When BaCu2SiSe4 [P3221] is calculated with DFT (r2SCAN), the convex hull distance ΔE_hull is 11 meV atom⁻¹, the atomisation energy per atom is 3.99 eV atom⁻¹ and the volumetric mass density is 5.21 g/cm3. Experimentally, BaCu2SiSe4 (trigonal) has a density of 5.281 g/cm³ (single crystal, calculated from X-ray cell).

When Ni6GeAs [P4/mmm] is calculated with DFT (r2SCAN), the average Ni Bader charge is -0.01 e, the average Ge Bader charge is 0.21 e and the average As Bader charge is -0.15 e.

We ran OFR2 on TiGa7 [Fm-3m] (with the lattice vectors of TiAl7) and found that its electronic density of states near the Fermi level (within about 0.2 eV) is 0.501 states/eV per atom.

When RuTeSe [P213] (temperature: 300 K) is calculated with DFT (r2SCAN), the frequency ω at which the normalized cumulative κL of 100 nm grains reaches 50% is 90 cm⁻¹ and the frequency ω at which the normalized cumulative κL of 100 nm grains reaches 90% is 179 cm⁻¹.

When AgGaSeS [Cc] is calculated with DFT (r2SCAN), the Kurtz–Perry effective second-harmonic generation coefficient dKP is 23.1 pm/V, the largest nonlinear optical coefficient d with fundamental and second harmonic polarised in the same direction is 38.6 pm/V and the Miller coefficient is 0.110 pm/V.

We ran r2SCAN+rVV10 on RbTlGeSe2S [C2/m] and found that its convex hull distance ΔE_hull is 0.0 meV atom⁻¹, its atomisation energy per atom is 3.39 eV atom⁻¹, its volumetric mass density is 5.05 g/cm3 and its E_form (SOC) is -0.750 eV atom⁻¹.

We ran HSE06+D3 on NdBiO2Cl2 [P4/nmm] (temperature: 300) and found that its phonon thermal conductivity along c at 300 K from Boltzmann transport calculations with the HSE06 hybrid functional is 1.00 W/m-K.

When Ge7F16 [Cc] is calculated with r2SCAN+rVV10, the convex hull distance ΔE_hull is 9 meV atom⁻¹, the atomisation energy per atom is 4.16 eV atom⁻¹ and the volumetric mass density is 4.09 g/cm3.

We ran r2SCAN+D3(BJ) on BiHBr2 [P63/mmc] (with the lattice vectors of YHBr2) and found that its frequency of the lowest Γ-point optical mode (negative values denote imaginary frequencies) is -61.25 cm⁻¹.

When Mg3HgO4 [Pmn21] (at 600 K) is calculated with DFT (r2SCAN), the frequency ω at which the normalized cumulative κL reaches 50% is 63 cm⁻¹ and the frequency ω at which the normalized cumulative κL reaches 90% is 269 cm⁻¹.

We ran r2SCAN+rVV10 with HSE06 band edges on the F_{Se} defect in SiSeS [P21/c] and found that its zero-phonon line energy E_ZPL for capture of an electron by the defect with charge +1 is 2.12 eV, its Franck–Condon relaxation energy on electron trapping by the +1 charge state is 1.58 eV, its average vibrational quantum for electron capture by a centre of charge +1 is 14 meV, its lower bound on the Huang–Rhys factor S for electron capture in charge state +1 is 115.2 and its configuration-coordinate crossing-point barrier for electron capture by the +1 charge state is 0.05 eV.

We ran r2SCAN+U on TaVO4 [C2/m] and found that its main component Vzz of the EFG tensor at Ta is 6.18 ×10²¹ V/m², its EFG asymmetry parameter η at the Ta site is 0.69, its modulus of the tantalum nuclear quadrupole coupling e²Qq/h is 474 MHz, its highest Ta NQR frequency is 96.4 MHz, its main component Vzz of the EFG tensor at V is -7.67 ×10²¹ V/m² and its EFG asymmetry parameter η at the V site is 0.33.

We ran r2SCAN with HSE06 band edges on the Al_{Sn} defect in ilmenite magnesium metastannate (growth conditions giving the lowest defect formation energy) (remark: further charges may be stable) and found that its formation energy at the VBM for charge state 0 is 1.78 eV and its formation energy at the VBM for charge state -1 is 3.61 eV.

We ran hybrid DFT (HSE06) on Ge2SeS [Pmc21] and found that its calculated minimum direct band gap is 1.61 eV. Experimentally, Ge2SeS (alloy, Pnma) has a smallest direct gap of 1.38 eV (polarised absorption and photoreflectance).

When Fe3CoGa [Cm] is calculated with PBEsol+DMFT at 600 K with a fixed double counting, the magnetic-ion PDOS normalized to the total DOS at the poorer DMFT gap edge (0 when the gap is absent or determined by a wide band) is 0.00 % and the site-averaged persistent magnetic moment μ_Fe in DMFT is 1.88 μ_B.

We ran DFT (r2SCAN) on Sr4V2O4(Se2O5)(SeO3)4 [Fdd2] and found that its V 3d PDOS per atom integrated over occupied states is 2.9, its vanadium 3d band centre (filled states only, valence band top at zero) is -3.11 eV, its Se 4p PDOS per atom integrated over occupied states is 2.1, its selenium 4p band centre (filled states only, valence band top at zero) is -4.69 eV, its O 2p PDOS per atom integrated over occupied states is 4.9 and its oxygen 2p band centre (filled states only, valence band top at zero) is -2.45 eV.

We ran r2SCAN+rVV10 on the tantalum nitride (11-20) (P-6m2)/TlAgTe(001) (Pnma) interface and found that its d_min (film–substrate) is 2.56 Å and its interface dipole potential is 0.374 eV.

We ran DFT (r2SCAN) on Sc3Ir2In3 [P-62m] and found that its Sc 3d partial density of states at the Fermi level per eV per Sc atom is 0.59, its Ir 5d partial density of states at the Fermi level per eV per Ir atom is 0.41, its In 5s partial density of states at the Fermi level per eV per In atom is 0.029 and its In 5p partial density of states at the Fermi level per eV per In atom is 0.51.

When TaNbIr2Ge2 [Pm] is calculated with DFT (r2SCAN), the mean Bader atomic volume of tantalum is 14.3 Å³, the mean Bader atomic volume of niobium is 14.0 Å³, the mean Bader atomic volume of iridium is 22.6 Å³ and the mean Bader atomic volume of germanium is 16.8 Å³.

When Cu2Sn2O5 [Pc] is calculated with r2SCAN+rVV10, the E_f is -1.42 eV atom⁻¹.

When F on Te's site in CsHoZnTe3 [Cmcm] (site 8f at 0 0.38 0.56, in the growth that favours it most) is calculated with r2SCAN+rVV10 with HSE06 band edges (remark: further charges may be stable), the formation energy ΔEf with the Fermi level at the center of the bandgap is 1.55 eV.

When Ag2Ir3O8 [C2/m] is calculated with DFT (r2SCAN), the B/G is 3.39, the longitudinal speed of sound is 3.62 km s⁻¹, the transverse sound velocity is 1.66 km s⁻¹, the mean sound speed is 1.88 km s⁻¹, the Debye temperature TD is 237 K and the lower limit of lattice thermal conductivity is 0.70 W/m-K.

We ran DFT (r2SCAN) on Rb2GdScO4 [Pbcm] and found that its cell volume per atom is 16.1 Å³/atom.

We ran r2SCAN+rVV10 on calcium(001) bonded to rock salt-structured vanadium carbide (001) and found that its W_sep is 1.83 J m⁻², its work of adhesion Wad (at most 2γ_metal) is 1.10 J m⁻², its contact angle θ is 0 ° and its interfacial separation is 2.30 Å.